Compound	Space group	Case	Method	Remark	Result	lab value
2H-WTe2	-	-	r2SCAN+SOC	The undoped crystal's own electrons and holes change the coefficient by 10 μV/K or more up to 10¹⁹ per cm³ at 900 K, and the second set's often at heavier doping and lower temperature too. Those values hang on the gap, and on giving electrons and holes the same relaxation time. r2SCAN usually makes a gap too narrow. HSE06 gives these bands a gap of 0.98 eV	intrinsic carrier density at 600 K 6.4e+16 per cm³; intrinsic carrier density at 900 K 1.7e+18 per cm³	-
rock-salt KBr	Fm-3m	-3% uniaxial strain along [111]	PBEsol	-	strain energy per atom 1.331 meV per atom; uniaxial stress (+ tensile, − compressive) -0.371 GPa	-
hexagonal La2O3	P-3m1	Se_{O} (6-fold site), 1 in 18	SCAN+rVV10	doubtful: it includes the strain energy of another functional's geometry	substitutional energy 3.12 eV	-
Li2ClF	P4/nmm	-	r2SCAN+SOC	-	magnitude of the valence-band spin splitting 0.00 meV; valence-band spin-splitting constant 0.00 eV Å; SOC-induced conduction-band spin splitting 0.00 meV; coefficient α of the linear-in-k spin splitting in the conduction band 0.00 eV Å	-
ZrSmF7	P2_1/c	-	r2SCAN	-	hydrostatic bulk modulus 44.9 GPa	-
SnCu4SiS6	Cm	-	HSE06	-	calculated Eg^dir 0.764 eV	Cu2Sn0.5Si0.5S3 (alloy, Cc): band gap 1.4 eV
SiSe2	I-42d	at 600 K	r2SCAN+rVV10	-	κ_lat 3.2 W m-1 K-1; isotopically pure κph 3.3 W m-1 K-1; κph with boundary scattering for 100 nm grains 2.5 W m-1 K-1; lattice component of thermal diffusivity 2.1 mm²/s; CV 1.57 MJ/(m³ K); heat-capacity-weighted anharmonic linewidth (% of frequency) 1.6	-
Cr8NiCu3Se16	R3m	-	HSE06	-	calculated band gap 0.00 eV	-